First-principles data

crystal & space group & case & functional & remark & result & lab value \\
\hline
Ag3Pt & Pm-3m & - & PBEsol & - & bulk modulus 153 GPa & - \\
Br3Cl2Cs3Eu & Pc & - & PBE & - & density 3.00 g/cm³; energy above competing phases 83 meV/atom; cohesive energy 3.17 eV/atom & - \\
Al2NP & Pmc2_1 & - & PBEsol & doubtful & mean electronic relative permittivity 7.907; mean lattice thermal conductivity at 300 K 49.30 W/(m K); mean lattice thermal conductivity at 300 K with a single isotope of each element 49.31 W/(m K); long-wavelength refractive index (mean over directions) 2.812 & - \\
H2Ir3Pd3Pt4 & P-4m2 & wavelength: 633, thickness: 10 & PBEsol, from the optical spectrum & - & plasma energy of the free electrons 6.00 eV & - \\
Cl2Li5N & I-4m2 & - & HSE06 & - & calculated band gap 2.98 eV & - \\
AuCsO2 & Cmcm & - & r2SCAN & - & formation energy -0.87 eV per atom & - \\
FeI2 & - & nanosheet, in-plane strain εxx = εyy = +0.5% & HSE06 & not the ground state & largest spin moment on one atom 3.583 μB & - \\
delta-TiH2 & Fm-3m & (110) surface, 7.8 Å film & PBE & - & density of states within about 0.2 eV of the Fermi level 0.504 states/eV per atom & - \\
hexagonal B2Ta & - & - & PBEsol & - & volume 9.1 Å³ per atom & volume = 8.81 Å³/atom (diffraction) \\
Ge2NdNiRu & P4/nmm & - & r2SCAN & - & formation energy -0.70 eV per atom & - \\
Si(110) substrate coated successively with 2-plane AlP, H and Al & - & - & LDA & - & electron barrier 0.852 eV; log10 of the density of mid-gap states 13.46 per eV and cm²; work of separation 0.853 J/m² & - \\
C2HfSi & P3m1 & +1% [1-100] uniaxial strain & LDA & - & mean electron effective mass 0.32 electron masses & - \\
MoNa2O6Ti & R3 & - & r2SCAN, at 0 K, by one route & - & spontaneous polarisation 66.9 μC/cm² & - \\
Al4CePt & Cmcm & - & r2SCAN & - & net magnetic moment 0.00 μB per atom & - \\
MoS2, doped with 10^20.5 cm⁻³ Ta, grown at 850 °C with anion share 0.6 and 10^−3 bar of hydrogen, annealed at 775 °C & - & - & r2SCAN & hydrogen from H2 or its compound with the anion, whichever gives it the lower chemical potential & log10 of the holes per cm³ 20.50; log10 of the solubility per cm³ 20.71; supersaturation -0.136 eV & - \\
γ''-NbNi3 & I4/mmm & - & r2SCAN & - & density 9.26 g/cm³; energy above competing phases 7 meV/atom; cohesive energy 5.37 eV/atom; states at Fermi level 0.38 per eV per atom & - \\
CaCdMg2S4 & Pmn2_1 & - & r2SCAN & - & formation energy -1.56 eV per atom & - \\
AgCdLi2 & F-43m & - & PBEsol+D3(BJ) & - & volume 15.8 Å³ per atom & - \\
Cu3Zr5Te12 & P-3m1 & - & r2SCAN & - & volume 30.0 Å³ per atom & - \\
3C-CSi & F-43m & under an applied pressure of 6 GPa & HSE06@PBE & - & calculated band gap 2.26 eV & CSi (3C, F-43m) at ambient pressure: band gap = 2.36 eV (approximate) \\
KO3Ta & Pm-3m & -1% isotropic strain within the (001) plane & LDA (VWN) & - & calculated band gap 2.08 eV & unstrained KO3Ta (perovskite, Pm-3m): band gap = 3.5 eV \\
AlBeRe2 & P4mm & - & anisotropic Eliashberg theory in PBEsol & - & superconducting temperature by anisotropic Eliashberg theory 0.2 K & - \\
As2BGa & I-42d & - & r2SCAN & - & formation energy -0.17 eV per atom & - \\
K2MgGeS4 & I-42m & - & r2SCAN+rVV10 & - & density 2.70 g/cm³; energy above competing phases 12 meV/atom; cohesive energy 3.75 eV/atom & - \\